Computed values

Sc4AlN3 in P63/mmc, Si substituting for Al, 16.7% Si | r²SCAN | lattice parameter along the a axis 3.195 Å | c lattice constant 24.70 Å | average distance from the impurity site to the 12 nearest atoms 3.082 Å | per-atom volume change ΔV/V$_0$ -0.670 %
BaNb$_4$O$_{11}$ in P6$_3$22 | r²SCAN | net magnetic moment μ 0.00 μ_B/atom
F$_7$InSr$_2$ in P2$_1$/c | r²SCAN | mean atomic volume 13.9 Å3/atom; vs experiment: volume 13.81 Å³/atom (diffraction)
PPdRbS$_4$ in I4/mcm | r2SCAN+rVV10 | conduction-band effective mass parallel to the ab plane 0.97 m_0 | electron effective mass along the c axis 0.49 m_0
N$_3$OTi$_8$ in C2/m | r²SCAN | bulk modulus K 191 GPa
wurtz-stannite Ag$_2$S$_4$SiZn | HSE06 | net magnetic moment μ 0.00 μ_B/atom
CaCdF$_6$Sn in P312 | r²SCAN | conduction-band effective mass parallel to the ab plane 0.83 m_0 | electron effective mass along the c axis 0.69 m_0
LaAgPt2Zn2 in Cccm | PET-OMAD-S (machine-learned potential) | lowest zone-center optical phonon frequency (negative if imaginary) -43.88 cm^-1